DFT results

Ru1 S1 Sb1 [#14] by r2SCAN+rVV10 => volume 18 Å³ per atom
Ir5 Ni1 [#65], +1% biaxial strain in the (001) plane by PBEsol => volume 14 Å³ per atom
Ga1 Se3 Y1 [#156] by r2SCAN+D3(BJ) => volume 26 Å³ per atom
CaMnHf2Se6 [Fdd2] by r²SCAN => volume 26 Å³ per atom
Bi2 Cd1 O2 Se2 [#137] by r2SCAN+rVV10 => volume 21 Å³ per atom
O4 Pt1 V1 [#65] by r2SCAN+U => volume 10 Å³ per atom
hexagonal close-packed zirconium by r2SCAN, at 300 K with vibrations => volume 24 Å³ per atom; vs expt.: volume 23.28 Å³/atom (diffraction)
Ag2 Ba1 Se2 [#62] by r2SCAN+rVV10 => volume 25 Å³ per atom
Sr3Ir4Ge4 [I-43m] by r²SCAN => volume 21 Å³ per atom
P4 Pd4 Ti2 Zr1 [#6] by r²SCAN => volume 16 Å³ per atom
Al5 As1 P2 Sb2 [#119] by r²SCAN => volume 24 Å³ per atom
Al3 Ni1 Pd2 [#123] by HSE06 => volume 13 Å³ per atom
C2H8N2 [#14], at 1 GPa by r2SCAN+D4 => volume 6 Å³ per atom; vs expt.: C2H8N2 (P21/c) at ambient pressure: volume 7.48 Å³/atom (296 K, diffraction)
Au2 Rh1 Sc8 [#12] by r²SCAN => volume 21 Å³ per atom
Al1 As4 In6 P3 [#160], at 2 GPa by PBEsol => volume 20 Å³ per atom
Ba2CuUO6 [I4/m] by r²SCAN => volume 15 Å³ per atom